Computed values

1. Li6O(AsO4)Br (F-43m): r2SCAN + spin-orbit coupling depth of the split-off band below the valence-band maximum 0.13 eV, valence-band spin splitting Δ$_{v}$ 0.00 meV, SOC-induced conduction-band spin splitting 0.00 meV
2. NiCrV4O12 (P1): r2SCAN+U minimum V–O interatomic distance 1.64 Å, minimum Cr–O interatomic distance 1.96 Å, minimum Ni–O interatomic distance 1.98 Å
3. alpha-NaSbS$_{2}$, with r2SCAN cell and atomic positions: QSGW with the vertex theoretical E$_{g}$ (direct) 2.07 eV [measured: NaSbS2 (alloy, Fm-3m): smallest direct gap 2.0 eV (film, optical absorption)]
4. monoclinic Au$_{2}$(Se$_{2}$O$_{5}$)(SeO$_{3}$)$_{2}$ (#15), substitutional chlorine impurity at the oxygen site (ClO), Wyckoff site 8f, x = 0.13, y = 0.05, z = 0.75: HSE06 hybrid DFT (remark: further charges may be stable) ε(0/+1) − E$_{v}$ 2.21 eV, E$_{c}$ − ε(0/+1) 0.77 eV
5. Zr2Ni2GaBi (I-42d): r2SCAN meta-GGA Fröhlich α (holes) 0.254, binding energy of the hole polaron 7.7 meV, hole effective mass including the polaron correction 1.2 m_0, mean LO phonon frequency ω$_{LO}$ 30 meV
6. monoclinic FeNi$_{2}$Te$_{4}$ (#12), (001) biaxial strain, ε = +2%: r2SCAN meta-GGA a 12.73 Å, b lattice parameter 3.976 Å, cell parameter along the c axis 6.586 Å, density ρ 7.920 g/cm3, mean nearest-neighbour distance 2.572 Å, shortest Fe–neighbor distance in the first coordination shell 2.584 Å
7. tetragonal Sr$_{2}$GeSiN$_{4}$ (#82), constrained to the Ca$_{2}$GeSiN$_{4}$ lattice: HSE06+BSE E$_{B}$ of the lowest-lying direct exciton 0.536 eV, photon energy of the first optically allowed exciton resonance 4.791 eV, index of refraction at 589 nm (excitons included) 2.310
8. rhombohedral Hg$_{2}$Zn$_{3}$S$_{3}$Te$_{2}$ (#160): HSE06 hybrid DFT average volume per atom 25.8 Å^3/atom
9. rhombohedral TlInSe$_{2}$ (#160), temperature: 300, bands: hse06, carriers: electrons, doping: 19: AMSET without the carriers' screening of phonons (r2SCAN's bands fitted to HSE06's, with spin-orbit coupling) n-type Seebeck coefficient S (10¹⁹ cm⁻³, 300 K, AMSET) -245 μV/K, n-type PF_max at 300 K calculated with AMSET 14.0 μW/(cm K²), maximum n-type power factor along the best axis at 300 K (AMSET) 18.8 μW/(cm K²), AMSET peak σS² along the most favourable axis divided by σS² along the least favourable axis at equal n-type doping and 300 K 1.6, zT_max (n-type, 300 K, assumed κ$_{lat}$) 0.30
10. α-Al$_{2}$O$_{3}$, hafnium-fluorine pair (HfAl–FO): HSE06 hybrid DFT (remark: some electrons of F_O–Hf_Al(-3) may be the host's own) μ$_{spin}$(q = -3) 1 μB
11. trigonal Sr$_{3}$SeS$_{2}$ (#164), n-type conduction: r2SCAN + spin-orbit coupling peak τ-scaled power factor σS²/τ at 300 K 10 ×10¹⁰ W/(m K² s), peak τ-scaled power factor σS²/τ at 600 K 29 ×10¹⁰ W/(m K² s), peak τ-scaled power factor σS²/τ at 900 K 52 ×10¹⁰ W/(m K² s)
12. tetragonal Ru$_{8}$Ga (#139): PET-OMat-S (machine-learned potential) bulk modulus B$_{0}$ 254 GPa
13. Cs₄RbK₃F₈ (R3̄m): r2SCAN meta-GGA n(Cs 5p) per atom summed over filled states 5.9, centre of gravity of the occupied Cs 5p states with respect to the top of the valence band -5.38 eV, n(Rb 4p) per atom summed over filled states 6.0, centre of gravity of the occupied Rb 4p states with respect to the top of the valence band -7.37 eV, n(K 3p) per atom summed over filled states 6.0, centre of gravity of the occupied K 3p states with respect to the top of the valence band -10.13 eV
14. GeBiTe2Se (C2), +0.5% biaxial strain in the (001) plane: r2SCAN+D3(BJ) wavenumber of the lowest-lying optical phonon at the Brillouin zone centre (negative if imaginary) 25.52 cm⁻¹
15. Ba4Pt3Ag (Pmm2): r2SCAN meta-GGA imaginary dielectric function ε$_{2}$ (interband only) at 0.5 eV 12, imaginary dielectric function ε$_{2}$ (interband only) at 0.75 eV 5.9, imaginary dielectric function ε$_{2}$ (interband only) at 1 eV 7.7, imaginary dielectric function ε$_{2}$ (interband only) at 1.25 eV 12, imaginary dielectric function ε$_{2}$ (interband only) at 1.5 eV 17, imaginary dielectric function ε$_{2}$ (interband only) at 2 eV 11
16. tetragonal MgFe$_{4}$Ge$_{6}$ (#121): r2SCAN meta-GGA maximum integrated spin magnetization within an atomic sphere 1.58 μB, total energy of the lowest non-AM ordering minus that of the lowest AM ordering -39 meV per magnetic atom
17. interface of Ge0.5Si0.5 with Ge0.34375Si0.65625, strained to Ge0.5Si0.5 (001): HSE06 + spin-orbit coupling conduction-band edge of Ge0.34375Si0.65625 above that of Ge0.5Si0.5 -0.145 eV, valence-band edge of Ge0.5Si0.5 above that of Ge0.34375Si0.65625 0.092 eV, theoretical band gap of Ge0.5Si0.5 0.968 eV, theoretical band gap of Ge0.34375Si0.65625 0.916 eV
18. tetragonal Ti$_{5}$Te$_{4}$(1 0 1) slab (#87), 13.8 Å thick film: r2SCAN+SOC (remark: doubtful: it includes the strain energy of another functional's geometry) surface energy per unit area 1.18 J m⁻²
19. hexagonal HgWN$_{2}$ (#194): LAK density of electronic states g(E) within roughly 0.2 eV on either side of the Fermi level 0.397 states/eV per atom
20. tetragonal La$_{2}$Au$_{4}$Ge$_{3}$Sb (#115): r2SCAN meta-GGA plasma energy 3.45 eV, rms Fermi velocity ⟨v_F²⟩^(1/2) 4.74 ×10⁵ m/s, ρλ 21.5 ×10⁻¹⁶ Ω m², smallest intraband plasma frequency 2.75 eV, maximum plasma frequency 3.75 eV, product of resistivity and electron mean free path along the most favourable axis 18.3 ×10⁻¹⁶ Ω m²
21. La2Sb0.5Bi0.5 (I4/mmm), random alloy: r2SCAN+rVV10 average volume per atom 33.2 Å^3/atom
22. hexagonal Cu$_{2}$Au$_{7}$ (#189): r2SCAN meta-GGA 3d-projected local density of states at the Fermi level per eV per copper atom 0.091, 5d-projected local density of states at the Fermi level per eV per gold atom 0.077
23. cubic SrBaHfVO$_{6}$ (#216), NM calculation: r2SCAN meta-GGA density of electronic states g(E) within roughly 0.4 eV on either side of the Fermi level 0.396 states/eV per atom
24. zirconium(0001) contact to 1L tin monoxide: r2SCAN+rVV10 W$_{ad}$ (unrelaxed) 1.48 J m⁻², interfacial separation d$_{int}$ 2.67 Å, WF of the contact 4.32 eV, vacuum level change (sheet-covered minus bare surface) -0.486 eV